Simulation summary

tetragonal In2TeSe4 (I4/m, tetragonal), selenium self-interstitial / DD-RSH-CAM (remark: further charges may be stable) / (2+/0) thermodynamic transition level above the valence band edge 0.62 eV / (2+/0) thermodynamic transition level below the conduction band edge 1.57 eV / (0/2-) thermodynamic transition level above the valence band edge 1.89 eV / (0/2-) thermodynamic transition level below the conduction band edge 0.30 eV
trigonal YPdPt2Si2 (P-3m1, trigonal) / DFT (r2SCAN) / N(EF) with SOC 0.27 per eV per atom
cubic Y3Fe5O12 (Ia-3d, cubic) / r²SCAN+rVV10 / effective isotropic shear modulus μ 75.8 GPa / Young's modulus of a randomly oriented polycrystal 198 GPa / effective isotropic Poisson ratio 0.306 / second-order elastic constant C11 273 GPa / second-order elastic constant C12 118 GPa / second-order elastic constant C13 118 GPa [expt.: shear modulus = 78.33 GPa (garnet, cubic, 293 K, Hill average of single-crystal constants, ultrasonic pulse), Young's modulus = 200.5 GPa (polycrystal, 295 K), Poisson's ratio = 0.29, C11 = 268 GPa (garnet, 298 K), C12 = 110.6 GPa (298 K, ultrasonic velocities)]
rhombohedral CaBiFeTiO6 (R3, rhombohedral) / r²SCAN+U, with HSE06's ε∞ / highest zone-centre vibrational frequency including the LO shift 741 cm^-1
AgSnAsSe3 (P21/m) / r²SCAN+rVV10 shifted to the HSE06 gap / calculated excess of the optical onset over the energy gap 0.20 eV / photon energy hν at the 10 per micron onset of direct absorption 1.48 eV / linear absorption coefficient (direct transitions, 589 nm) 54 per μm / ideal PCE at 0.5 μm absorber thickness (direct transitions only) 23.6 %
tetragonal Y4Pd3Pt (P4/mmm, tetragonal) / DFT-PBEsol / crystal density 8.746 g/cm³ / mean NN distance 2.990 Å / cell length a 4.876 Å / cell length c 6.946 Å / average distance from the Pd site to its 8 nearest neighbors 2.996 Å
ScPdAuIn (F-43m) / DFT (r2SCAN) / PDOS(EF) of scandium 3d orbitals per eV per atom of Sc 0.82 / PDOS(EF) of palladium 4d orbitals per eV per atom of Pd 0.24 / PDOS(EF) of gold 5d orbitals per eV per atom of Au 0.10 / PDOS(EF) of indium 5s orbitals per eV per atom of In 0.043 / PDOS(EF) of indium 5p orbitals per eV per atom of In 0.48
α-FeSi2/Si(111) interface / DFT (r2SCAN) / interfacial energy γ 1.39 J/m2
CdI2-type FeBr2, ↑↑↓ spin order / rVV10 / mean NN distance 2.639 Å
(151) orthorhombic La2Ni2Ag surface (Cmmm, orthorhombic), without spin polarization / DFT (r2SCAN) / surface energy per unit area 0.9 J/m2
hexagonal BaMg3Te4 (P63/mmc, hexagonal) / BEEF-vdW / atomic volume 31 Å³/atom
cubic CuBC4N4 (P-43m, cubic), uniaxially strained by -4.5% along [001], zero transverse strain / DFT (r2SCAN) / wavenumber of the lowest-lying optical phonon at the Brillouin zone centre (negative if imaginary) 32.43 cm^-1 / mean high-frequency relative permittivity 3.229 / directionally averaged long-wavelength refractive index 1.797 / birefringence Δn (ne − no) -0.035
C2H3KN10O3 (P21/c) / r²SCAN+rVV10 / average atomic basin volume of potassium from Bader analysis 19.6 Å³ / average atomic basin volume of carbon from Bader analysis 5.1 Å³ / average atomic basin volume of oxygen from Bader analysis 17.0 Å³ / average atomic basin volume of nitrogen from Bader analysis 11.8 Å³ / average atomic basin volume of hydrogen from Bader analysis 2.0 Å³
(100) A15 W surface, top layer a half-occupied layer of W, then 3 W / DFT (r2SCAN) / surface energy per unit area 3.6 J/m2 [expt.: W (Im-3m): mean surface energy = 2.9 J/m²]
orthorhombic LaAlO3 (Cmcm, orthorhombic) / DFT (r2SCAN) / formation enthalpy -3.6 eV atom⁻¹ [expt.: La2Al2O6 (R-3c): formation enthalpy = -3588 kJ/mol (298 K)]
orthorhombic ordered Mg0.5Hg0.5Te (Pmn21, orthorhombic) / DFT-PBEsol / hole eff. mass (directional harmonic avg.) 0.407 m₀
(100) body-centered cubic Al surface, top layer Al, then Al / DFT (r2SCAN) / isotropic part of the surface stress tensor (positive for tension) 2.1 N/m
monoclinic MgVS2 (C2/m, monoclinic) / DFT (r2SCAN) / hole eff. mass (directional harmonic avg.) 1.360 m₀ / isotropic shear modulus μ (Hill approximation) 58.35 GPa / Young's modulus (Voigt–Reuss–Hill average) 143.4 GPa / highest Gamma-point phonon wavenumber of the calculated cell 318.0 cm^-1 / highest spin moment of any atom 2.542 μ_B / Poisson's ratio from the Hill-averaged bulk and shear moduli 0.229
Nb6Ru5Cu (Immm) / DFT (r2SCAN) / plasma energy 4.26 eV / square root of the mean-square Fermi velocity 3.47 ×10⁵ m/s / ρ·λ 10.7 ×10⁻¹⁶ Ω m² / minimum plasma frequency 4.00 eV / highest plasma frequency ωp in any direction 4.38 eV / figure of merit ρλ along the optimal transport axis 9.73 ×10⁻¹⁶ Ω m²
cubic GaSb, sheared by +2.4% between the [001] and [110] axes / DFT (r2SCAN) / wavenumber of the lowest-lying optical phonon at the Brillouin zone centre (negative if imaginary) 220.0 cm^-1
monoclinic CdAuCF6 (P21, monoclinic), without spin polarization / r²SCAN+rVV10 / formation enthalpy -1.9 eV atom⁻¹
tetragonal NaLiHgO2 (P4/nmm, tetragonal) / DFT (r2SCAN) / G-modulus 9 GPa / modulus of elasticity in tension 25 GPa
rhombohedral NiGe64 (R-3m, rhombohedral), interstitial boron atom / DFT (r2SCAN) (remark: with the framework broken) / E_bind (single B interstitial) -3.14 eV
tetragonal Sc2ZrRu5B2 (P4/mbm, tetragonal) / DFT (r2SCAN) / L* value 73 / CIELAB a* (+ red, − green) -3 / CIELAB yellow-blue coordinate b* -5 / C* value in CIELAB color space 6